First-principles data

Compound & Symmetry & Theory & Remark & Cell volume per atom [Å³ per atom] & measured \\
\hline
tetragonal Ca$_5$ZnGa$_4$ & P4/mmm & DFT-r2SCAN & - & 24.3 & - \\
orthorhombic MgZrTiO$_5$ & Cmc2$_1$ & mBEEF & - & 12.4 & - \\
rhombohedral Ru$_{16}$Ge$_7$Si$_9$ & R3 & DFT-r2SCAN & - & 13.6 & - \\
BaSrYWO6 & P-1 & r2SCAN+rVV10 & - & 14.3 & - \\
trigonal Au$_7$Cu$_2$ & P$\bar{3}$1m & DFT-r2SCAN & - & 16.4 & - \\
triclinic PmTaBr$_8$ & P$\bar{1}$ & r2SCAN+rVV10 & - & 33.3 & - \\
orthorhombic BaB$_2$Se$_4$ & Cccm & r2SCAN+rVV10 & - & 24.3 & - \\
orthorhombic CuSc$_3$O$_5$ & Pbam & r2SCAN+U & - & 11.3 & - \\
hexagonal GaN & P6$_3$/mmc & DFT-PBEsol & - & 9.6 & GaN (P63mc): volume 11.52 Å³/atom (diffraction) \\
orthorhombic FeRh$_2$B & Pnma & DFT-r2SCAN & - & 11.9 & - \\
Ba2Mg3In & R-3m & DFT-PBEsol & - & 31.2 & - \\
orthorhombic Y$_3$RuZn & Fmmm & DFT-r2SCAN & - & 23.8 & - \\
tetragonal Zr$_2$Ni$_2$Au & P4/mbm & PET-OMat-S (machine-learned potential) & - & 16.5 & - \\
FrPtP & P21/c & r2SCAN+rVV10 & - & 28.8 & - \\
K2CaHgF6 & P21/c & DFT-r2SCAN & - & 16.9 & - \\
In2Ga4SbP5 & Cm & DFT-PBEsol & - & 23.0 & - \\
tetragonal MoPtAl$_2$ & P4/mmm & PET-MAD-S 1.6 (machine-learned potential) & doubtful: it relaxed to a cell whose proportions differ from the given one's by over 8% & 14.7 & - \\
CuTa4S8 & P-1 & r2SCAN+rVV10 & - & 18.5 & - \\
rhombohedral Pt$_2$Sn$_5$ & R$\bar{3}$m & DFT-r2SCAN & - & 23.8 & - \\
Ba2HfFeO6 & Fm-3m & DFT-HSE06 & - & 13.3 & - \\
orthorhombic Mg$_2$Pd$_5$Si & Pbam & DFT-r2SCAN & - & 14.6 & - \\
orthorhombic WOTe$_7$Cl$_5$ & Pcca & r2SCAN+rVV10 & - & 29.5 & - \\
rhombohedral ZrTaC$_2$ & R$\bar{3}$m & DFT-r2SCAN & - & 12.0 & - \\
tetragonal BaRh$_2$B$_2$ & I4/mmm & DFT-r2SCAN & - & 17.5 & volume 17.24 Å³/atom (diffraction) \\